Calculated properties

r2SCAN run on GaMn4MgC2 in P-6m2 finished: modulus of rigidity (G) = 87.9 GPa, Young's modulus E = 214 GPa, Poisson's ratio (μ) = 0.22, mass per unit volume = 5.80 g/cm3, bulk modulus of elasticity = 127 GPa, universal anisotropy index A^U = 0.11
r²SCAN+U run on MoGaBa2O6 in I4/mmm finished: modulus of rigidity (G) = 85.4 GPa, Young's modulus E = 218 GPa, Poisson's ratio (μ) = 0.28, mass per unit volume = 6.87 g/cm3, bulk modulus of elasticity = 163 GPa, universal anisotropy index A^U = 0.30
r2SCAN run on InHf2N in P63/mmc finished: modulus of rigidity (G) = 97 GPa, Young's modulus E = 241 GPa
r²SCAN+U+rVV10 run on FeNF2 in C2/m finished: modulus of rigidity (G) = 8.9 GPa, Young's modulus E = 23.1 GPa, Poisson's ratio (μ) = 0.30, mass per unit volume = 2.79 g/cm3, bulk modulus of elasticity = 11.4 GPa, universal anisotropy index A^U = 20
r2SCAN run on Au2ZnF8 in P21/c finished: modulus of rigidity (G) = 15.7 GPa, Young's modulus E = 39.1 GPa, Poisson's ratio (μ) = 0.25, mass per unit volume = 6.58 g/cm3, bulk modulus of elasticity = 24.3 GPa, universal anisotropy index A^U = 1.4
r2SCAN run on AlGaN2 in Pmc21 finished: modulus of rigidity (G) = 122 GPa, Young's modulus E = 306 GPa
r2SCAN run on ZnSrPF in P4/nmm finished: modulus of rigidity (G) = 38.2 GPa, Young's modulus E = 95.9 GPa, Poisson's ratio (μ) = 0.26, mass per unit volume = 4.64 g/cm3, bulk modulus of elasticity = 64.8 GPa, universal anisotropy index A^U = 0.35
r²SCAN+rVV10 run on MnBaSe3 in C2/c finished: modulus of rigidity (G) = 10 GPa, Young's modulus E = 28 GPa
r2SCAN run on FeLaAs2 in Pmma finished: modulus of rigidity (G) = 44.5 GPa, Young's modulus E = 114 GPa, Poisson's ratio (μ) = 0.28, mass per unit volume = 6.76 g/cm3, bulk modulus of elasticity = 84.7 GPa, universal anisotropy index A^U = 0.11
r²SCAN+rVV10 run on WKN2 in I-42d finished: modulus of rigidity (G) = 15 GPa, Young's modulus E = 42 GPa
r2SCAN run on AlCo6Fe5 in Immm finished: modulus of rigidity (G) = 122 GPa, Young's modulus E = 304 GPa, Poisson's ratio (μ) = 0.25, mass per unit volume = 7.97 g/cm3, bulk modulus of elasticity = 201 GPa, universal anisotropy index A^U = 0.43
r2SCAN run on Ca4In5 in P63/mmc finished: modulus of rigidity (G) = 14.6 GPa, Young's modulus E = 38.6 GPa, Poisson's ratio (μ) = 0.32, mass per unit volume = 4.52 g/cm3, bulk modulus of elasticity = 35.4 GPa, universal anisotropy index A^U = 1.4
r²SCAN+rVV10 run on Al2Te2BrCl in Cm finished: modulus of rigidity (G) = 8.0 GPa, Young's modulus E = 20.1 GPa, Poisson's ratio (μ) = 0.26, mass per unit volume = 3.68 g/cm3, bulk modulus of elasticity = 12.5 GPa, universal anisotropy index A^U = 2.4
r2SCAN run on delta-ZnAu2C4N4 in C2/c finished: modulus of rigidity (G) = 7.1 GPa, Young's modulus E = 19.2 GPa, Poisson's ratio (μ) = 0.35, mass per unit volume = 4.52 g/cm3, bulk modulus of elasticity = 5.7 GPa, universal anisotropy index A^U = 18; vs expt.: ZnAu2C4N4 (P6422): bulk modulus = 16.7 GPa (give or take 1.6, at 298 K)
r2SCAN run on Ag2Ca4N in I41/amd finished: modulus of rigidity (G) = 20.2 GPa, Young's modulus E = 52.7 GPa, Poisson's ratio (μ) = 0.31, mass per unit volume = 3.89 g/cm3, bulk modulus of elasticity = 44.8 GPa, universal anisotropy index A^U = 0.34
r2SCAN run on BiMoTi4 in C2/m finished: modulus of rigidity (G) = 64.8 GPa, Young's modulus E = 167 GPa, Poisson's ratio (μ) = 0.29, mass per unit volume = 7.74 g/cm3, bulk modulus of elasticity = 129 GPa, universal anisotropy index A^U = 0.43